Computed values

Crystal; Symmetry; measured; Theory; Harmonic heat capacity at 298 K by r2SCAN [J/(mol K)]
B1 niobium(IV) carbide (NbC); -; heat capacity 8.92 cal/(mol K) (298 K); r2SCAN, harmonic, at constant volume; 37.0
rock-salt ZrN; Fm-3m; heat capacity 40.4 J/(mol K) (298 K); r2SCAN, harmonic, at constant volume; 39.8
CHf₆; P-31m; -; r2SCAN, harmonic, at constant volume; 160.3
ScSe₂Tb; R-3m; -; r2SCAN, harmonic, at constant volume; 95.6
antiperovskite CInTi₃; Pm-3m; -; r2SCAN, harmonic, at constant volume; 104.5
La₂N₄ScZr; P2/m; -; r2SCAN, harmonic, at constant volume; 168.0
Ag₂SiTe₄Zn; I-4; -; r2SCAN+rVV10, harmonic, at constant volume; 190.4
WRh2Zn; P4/mmm; -; r2SCAN, harmonic, at constant volume; 94.0